{"formula": "Bi8Se3", "sg": "R-3m", "xc": "r²SCAN+rVV10", "shear modulus [GPa]": 20, "elastic modulus (E) [GPa]": 50}
{"formula": "SrTaN2", "sg": "R-3m", "xc": "LDA", "in-plane ρλ product [10⁻¹⁶ Ω m²]": 10.35, "c-axis resistivity–mean free path product [10⁻¹⁶ Ω m²]": 15.79}
{"formula": "α-SrSiO3", "sg": "C2/c", "case": "La on Sr's site, site 8f at 0.09 0.24 0.5, in the growth that favours it most", "xc": "r²SCAN with HSE06 band edges", "remark": "further charges may be stable", "E_form at the VBM (q = +1) [eV]": -4.23, "E_form at the VBM (q = -1) [eV]": 7.89}
{"formula": "HfSnAs2", "sg": "P-6m2", "xc": "r²SCAN", "incompressibility [GPa]": 62}
{"formula": "red zinc diphosphide", "case": "applied [001]–[100] shear of +4.5%", "xc": "r²SCAN", "lowest optical phonon frequency at Γ (imaginary shown as negative) [cm^-1]": 59.73, "ε∞ (isotropic average)": 9.059, "isotropically averaged refractive index n(λ → ∞)": 3.010, "experiment": "unstrained ZnP2 (P41212): refractive index 3.28 (single crystal, at 632.8 nm, in the basal plane, 293 K)"}
{"formula": "Ca2Cr2O7", "sg": "P-1", "xc": "r²SCAN+U", "incompressibility [GPa]": 81}
{"formula": "Sc2SiTe", "sg": "R-3m", "xc": "Boltzmann equation in r²SCAN", "r2SCAN BTE coherent share of κ_lat at 300 K [%]": 1.00, "mean relative spectral width of the phonon modes at 300 K from Boltzmann transport theory at the r²SCAN level [%]": 0.80}
{"formula": "Fe6GeY12", "sg": "Im-3", "xc": "r²SCAN", "mean Y Bader volume [Å³]": 20.7, "mean Fe Bader volume [Å³]": 27.7, "mean Ge Bader volume [Å³]": 43.1}
{"formula": "Ag2Al2Y", "sg": "P4/nmm", "xc": "r²SCAN", "number of electrons in occupied 4d states per Y atom": 2.1, "Y 4d-band center vs. EF (occupied states) [eV]": -1.92, "number of electrons in occupied 4d states per Ag atom": 9.7, "Ag 4d-band center vs. EF (occupied states) [eV]": -5.69, "number of electrons in occupied 3p states per Al atom": 2.5, "Al 3p-band center vs. EF (occupied states) [eV]": -2.76}
{"formula": "SrTiVO5", "sg": "C2/c", "xc": "r²SCAN+U", "band-gap shift per unit pressure [meV/GPa]": 7.3, "theoretical ∂Eg/∂(ln V) [eV]": -0.84, "theoretical change in the smallest direct energy gap per unit volumetric strain [eV]": -0.75, "d(log moment)/d(log volume)": 0.21, "K [GPa]": 114}
{"formula": "Au2Dy2In", "sg": "P4/mbm", "xc": "r²SCAN", "orbital-resolved DOS at EF for Dy 5d (eV⁻¹ per Dy atom)": 0.87, "orbital-resolved DOS at EF for Au 5d (eV⁻¹ per Au atom)": 0.070, "orbital-resolved DOS at EF for In 5s (eV⁻¹ per In atom)": 0.039, "orbital-resolved DOS at EF for In 5p (eV⁻¹ per In atom)": 0.48}
{"formula": "Al2Fe3Ti", "sg": "P4/mmm", "xc": "MS2", "magnetic moment [μB/atom]": 0.3}
{"formula": "S5TeZn6", "sg": "P3m1", "xc": "r²SCAN", "lowest optical phonon frequency at Γ (imaginary shown as negative) [cm^-1]": 34.09, "direction-averaged lattice contribution to the thermal conductivity at 300 K [W/m·K]": 12.25, "phonon thermal conductivity perpendicular to the c-axis at 300 K [W/m·K]": 14.05, "direction-averaged lattice contribution to the thermal conductivity at 300 K with every element isotopically pure [W/m·K]": 12.79}
{"formula": "F6Li5Na", "sg": "C2/m", "xc": "r²SCAN", "formation energy [eV per atom]": -3.1}
{"formula": "LaIrPtIn5", "sg": "Imm2", "xc": "r²SCAN", "average Bader charge of La [e]": 1.64, "average Bader charge of Ir [e]": -1.53, "average Bader charge of Pt [e]": -1.47, "average Bader charge of In [e]": 0.27}
{"formula": "hashemite (barium chromate(VI))", "case": "mobile holes (h⁺)", "xc": "HSE06 + spin-orbit coupling", "Seebeck coefficient S at T = 900 K and doping concentration 1e+18 cm⁻³ [uV/K]": 860, "Seebeck coefficient S at T = 900 K and doping concentration 1e+19 cm⁻³ [uV/K]": 662, "Seebeck coefficient S at T = 900 K and doping concentration 1e+20 cm⁻³ [uV/K]": 464, "Seebeck coefficient S at T = 900 K and doping concentration 1e+21 cm⁻³ [uV/K]": 268}
{"formula": "BiScSe3", "sg": "P21/m", "xc": "r²SCAN+rVV10", "rms atomic displacement of bismuth per Cartesian direction at 0 K [angstrom]": 0.039, "rms atomic displacement of scandium per Cartesian direction at 0 K [angstrom]": 0.049, "rms atomic displacement of selenium per Cartesian direction at 0 K [angstrom]": 0.045}
{"formula": "silver aluminum oxide", "sg": "P6_3/mmc", "case": "Si on the Al site", "xc": "DD-RSH-CAM", "remark": "further charges may be stable", "(+/0) thermodynamic transition level above the valence band edge [eV]": 3.46, "(+/0) thermodynamic transition level below the conduction band edge [eV]": 0.07}
{"formula": "BaBiLaO6Sr", "sg": "P-1", "case": "mobile holes (h⁺)", "xc": "r²SCAN + spin-orbit coupling", "Seebeck coefficient S at T = 900 K and doping concentration 1e+18 cm⁻³ [uV/K]": 866, "Seebeck coefficient S at T = 900 K and doping concentration 1e+19 cm⁻³ [uV/K]": 668, "Seebeck coefficient S at T = 900 K and doping concentration 1e+20 cm⁻³ [uV/K]": 470, "Seebeck coefficient S at T = 900 K and doping concentration 1e+21 cm⁻³ [uV/K]": 276}
{"formula": "Bi4In2S9", "sg": "P-3c1", "xc": "HSE06 + spin-orbit coupling", "carrier concentration n = p in the undoped material at 600 K [per cm³]": 7.1e+15, "carrier concentration n = p in the undoped material at 900 K [per cm³]": 2.5e+17}
{"formula": "V5W11", "sg": "P4/mmm", "xc": "r²SCAN", "g(EF) [per eV per atom]": 0.41}
{"formula": "C15H13NO", "sg": "Cc", "xc": "r²SCAN+rVV10", "N quadrupolar coupling magnitude [MHz]": 3.58, "highest N NQR frequency [MHz]": 2.94}
{"formula": "BaP10Si7", "sg": "P1", "case": "mobile holes (h⁺)", "xc": "r²SCAN + spin-orbit coupling", "remark": "The undoped crystal's own electrons and holes change the coefficient by 10 μV/K or more up to 10¹⁸ per cm³ at 900 K, and the second set's often at heavier doping and lower temperature too. Those values hang on the gap, and on giving electrons and holes the same relaxation time. r2SCAN usually makes a gap too narrow. HSE06 gives these bands a gap of 1.38 eV", "Seebeck coefficient S at T = 900 K and doping concentration 1e+18 cm⁻³ [uV/K]": 194, "Seebeck coefficient S at T = 900 K and doping concentration 1e+19 cm⁻³ [uV/K]": 500, "Seebeck coefficient S at T = 900 K and doping concentration 1e+20 cm⁻³ [uV/K]": 312, "Seebeck coefficient S at T = 900 K and doping concentration 1e+21 cm⁻³ [uV/K]": 116}
{"formula": "AlLa7", "sg": "Fm-3m", "xc": "PBEsol", "formation energy [eV per atom]": -0.1}